Calculated properties

Measurements on HgO (Pnma) find a band gap of 2.19 eV (powder, photoconductivity). Calculations on montroydite (HgO) (Pnma) with HISS yield a calculated widest gap near the Fermi level of 2.997 eV and a calculated gap between filled and empty levels of 2.997 eV.
With PBEsol, we obtain for orthorhombic Cs$_4$Pd$_2$SeTe$_3$ (Cmc2$_1$) (Cm-ordered, unlike-pair fraction 50%) a formation energy of -0.84 eV/atom.
Calculations on tetragonal H$_8$MnNa$_3$ (I$\bar{4}$2m) with HSE06 yield a calculated band gap of 3.43 eV.
Calculations on a vacancy on the Zn sublattice in rhombohedral MgSeTeZn (R3m) with HSE06 yield a transition level above valence band (-1/-2) of 0.94 eV and a transition level below conduction band (-1/-2) of 1.60 eV.
Calculations on tetragonal F$_7$K$_3$Mg$_2$ (I4/mmm) ((001) plane strained biaxially by -2%) with r2SCAN0 yield a calculated smallest direct gap of 10.65 eV.
Calculations on BrGa$_3$Na$_4$O$_{12}$Si$_3$ sodalite with r2SCAN yield a shear modulus of 24.8 GPa, a Young's modulus of 65.5 GPa, a Poisson ratio of 0.32, a density of 2.99 g/cm³, a hydrostatic bulk modulus of 60.5 GPa and a universal anisotropy index of 0.27.
With HSE06, we obtain for monoclinic O$_{11}$Rb$_2$Sb$_4$ (C2/m) a calculated band gap of 3.86 eV.
With HSE06, we obtain for NaCo(SO4)F·2H2O (P2_1/m, no. 11) a sizes of the largest moments within atomic spheres (Co) of 2.63 μB.
With r2SCAN, we obtain for orthorhombic As$_4$Pd$_4$Y$_3$ (Immm) a calculated band gap of 0.00 eV.
With RPBE, we obtain for a (01$\bar{1}$2)-oriented rhombohedral C$_3$Ga$_2$Ta$_5$ surface (R$\bar{3}$m) an adsorption energy of CO by RPBE of -1.338 eV.
Calculations on monoclinic Al$_2$Au$_6$Ga (C2/c) with r2SCAN yield a nearest neighbours (Au–Al) of 2.62 Å and a nearest neighbours (Au–Ga) of 2.63 Å.
With r2SCAN with HSE06 band edges, we obtain for substitutional Mn on the C site in 4H-silicon carbide (on the 2a site, fractional coordinates 0, 0, 0.19) a transition level above valence band (+2/+1) of 1.34 eV, a transition level below conduction band (+2/+1) of 1.80 eV, a transition level above valence band (+1/0) of 2.06 eV, a transition level below conduction band (+1/0) of 1.08 eV, a transition level above valence band (0/-1) of 2.69 eV and a transition level below conduction band (0/-1) of 0.45 eV.
With r2SCAN, we obtain for trigonal AlAs$_6$BGa$_4$ (P3m1) (remark: doubtful: the gap is so narrow that the bands may be inverted) a hole mass (harmonic mean over directions) of 0.130 m_e.
With HSE06+SOC, we obtain for In0.125Ga0.875N/In0.375Al0.625N on GaN(0001) a calculated first layer's gap of 2.746 eV and a calculated second layer's gap of 2.795 eV.
Calculations on pyrite-type lead dioxide (Pa$\bar{3}$) with r2SCAN+SOC (remark: The undoped crystal's own electrons and holes change the coefficient by 10 μV/K or more up to 10²¹ per cm³ at 300 K, up to 10²¹ at 600 K and up to 10²¹ at 900 K, and the second set's often at heavier doping and lower temperature too. Those values, of which some even have their sign reversed, hang on the overlap, and on giving electrons and holes the same relaxation time. r2SCAN can close a real gap. HSE06 gives these bands no gap) yield a undoped Seebeck coefficient (300 K) of 12 μV/K, a undoped Seebeck coefficient (600 K) of -22 μV/K and a undoped Seebeck coefficient (900 K) of -42 μV/K.
Calculations on orthorhombic ordered Mg$_{2.5}$Zn$_{2.5}$Pd (Immm) with r2SCAN yield a unscreened plasma energy of free electrons of 5.95 eV, a least unscreened plasma energy over polarisations of 5.33 eV, a lowest plasmon of 12.42 eV, a plasmonic quality −ε1/ε2 at 633 nm of 0.84, a sunlight absorbed by an opaque piece of 26 % and a daylight through a 10 nm film of 23 %.
With PBEsol, we obtain for rhombohedral AsSSn$_2$ (R$\bar{3}$m) a formation energy of -0.22 eV/atom.
With r2SCAN, we obtain for Ni6CuAl (P4/mmm) an interband ε2 (3 eV) of 9.6 and an interband ε2 (5 eV) of 6.9.
Calculations on a H interstitial in orthorhombic Cd$_3$S$_2$Se (Fdd2) (growth conditions most conducive to defect formation) with r2SCAN+rVV10 with HSE06 band edges (remark: further charges may be stable) yield a formation energy with Fermi level at valence band top (charge +1) of 0.30 eV and a formation energy with Fermi level at valence band top (charge -1) of 3.84 eV.
Calculations on tetragonal GeRhZn (P4/nmm) with r2SCAN yield a unscreened plasma energy of free electrons of 5.57 eV, a least unscreened plasma energy over polarisations of 4.33 eV, a lowest plasmon of 18.02 eV, a plasmonic quality −ε1/ε2 at 633 nm of 0.05, a sunlight absorbed by an opaque piece of 44 % and a daylight through a 10 nm film of 42 %.
With PBEsol, we obtain for YLaSi2 (Amm2) a volume of 23.1 Å³/atom.
With r2SCAN+U, we obtain for monoclinic CaCrO$_{12}$P$_4$ (C2/c) an energy above hull of 35 meV/atom and a density of 2.84 g/cm³.
Calculations on cubic LaPt$_4$Sn (F$\bar{4}$3m) with r2SCAN yield a nearest neighbours (Pt–Pt) of 2.71 Å, a nearest neighbours (Pt–Sn) of 3.19 Å and a nearest neighbours (La–Pt) of 3.20 Å.
Calculations on trigonal Pt$_3$S$_8$Se$_6$Ta$_3$W (P312) with r2SCAN yield a formation energy of -0.82 eV/atom.